We ran DFT-PBEsol on NaCl-type CaSe and found that its direction-averaged CLTE at room temperature is 14.68 ppm/K, its Grüneisen coefficient at a temperature of 300 K is 1.474, its heat capacity at constant pressure (300 K) is 48.48 J/(mol K) and its S_298.15 is 69.78 J/(mol K). As measured, it has a heat capacity of 11.5 cal/(mol K) (298.15 K) and a standard entropy of 66.94 J/(mol K). When rocksalt HfN in Fm-3m is calculated with DFT-PBEsol, the direction-averaged CLTE at room temperature is 6.061 ppm/K, the Grüneisen coefficient at a temperature of 300 K is 1.834, the heat capacity at constant pressure (300 K) is 40.06 J/(mol K) and the S_298.15 is 44.14 J/(mol K). As measured, HfN (Fm-3m) has a linear thermal expansion coefficient of 6.9 10⁻⁶/K (cubic B1, 273 to 1273 K), a heat capacity of 40.4 J/(mol K) and a standard entropy of 45.2 J/(mol K) (cubic, 298 K). When CdS in Cmc21 is calculated with PET-OMAD-S (machine-learned potential), the direction-averaged CLTE at room temperature is 3.191 ppm/K, the Grüneisen coefficient at a temperature of 300 K is 0.370, the heat capacity at constant pressure (300 K) is 46.38 J/(mol K) and the S_298.15 is 73.28 J/(mol K). Experimentally, CdS (P63mc) has a Grüneisen parameter of 0.49 (298 K) and a heat capacity of 47.6 J/(mol K) (300 K). Experimentally, CdS (hexagonal, P63mc) has a linear thermal expansion coefficient of 4 10⁻⁶/K (300 K). Experimentally, CdS (wurtzite, P63mc) has a standard entropy of 71 J/(mol K) (298 K). When W in Im-3m is calculated with DFT-PBEsol, the direction-averaged CLTE at room temperature is 4.343 ppm/K, the Grüneisen coefficient at a temperature of 300 K is 1.681, the heat capacity at constant pressure (300 K) is 24.18 J/(mol K) and the S_298.15 is 32.70 J/(mol K). In the lab, it shows a linear thermal expansion coefficient of 4.5 10⁻⁶/K (fiber), a Grüneisen parameter of 1.62 (bcc, 298 K, from expansion, compressibility and heat capacity), a heat capacity of 25.4 J/(mol K) (solid) and a standard entropy of 33 J/(mol K) (cubic). We ran PET-OMAD-S (machine-learned potential) on Sc3TiN4 in Pm-3m and found that its direction-averaged CLTE at room temperature is 7.421 ppm/K, its Grüneisen coefficient at a temperature of 300 K is 1.810, its heat capacity at constant pressure (300 K) is 148.40 J/(mol K) and its S_298.15 is 114.00 J/(mol K). When L12 CuPd<sub>3</sub> is calculated with DFT-PBEsol, the direction-averaged CLTE at room temperature is 11.02 ppm/K, the Grüneisen coefficient at a temperature of 300 K is 2.201, the heat capacity at constant pressure (300 K) is 99.60 J/(mol K) and the S_298.15 is 137.76 J/(mol K). When sphalerite (ZnS) is calculated with DFT-PBEsol, the direction-averaged CLTE at room temperature is 6.714 ppm/K, the Grüneisen coefficient at a temperature of 300 K is 0.825, the heat capacity at constant pressure (300 K) is 45.18 J/(mol K) and the S_298.15 is 58.56 J/(mol K). In the lab, it shows a linear thermal expansion coefficient of 6.8 10⁻⁶/K (cubic, 300 K), a Grüneisen parameter of -0.14 (zincblende, low-temperature limit, from thermal expansion), a heat capacity of 10.8 cal/(mol K) (sphalerite, 298 K) and a standard entropy of 57.7 J/(mol K) (sphalerite, 298.15 K). We ran PET-OMAD-S (machine-learned potential) on rocksalt LiF (under 10 GPa) and found that its direction-averaged CLTE at room temperature is 18.72 ppm/K, its Grüneisen coefficient at a temperature of 300 K is 1.417, its heat capacity at constant pressure (300 K) is 38.70 J/(mol K) and its S_298.15 is 29.38 J/(mol K). Experiment gives LiF (Fm-3m) at ambient pressure a linear thermal expansion coefficient of 37 10⁻⁶/K (273 to 373 K), a Grüneisen parameter of 1.5 (295 K, quoted experimental value), a heat capacity of 41.6 J/(mol K) (298 K) and a standard entropy of 35.65 J/(mol K) (298.15 K).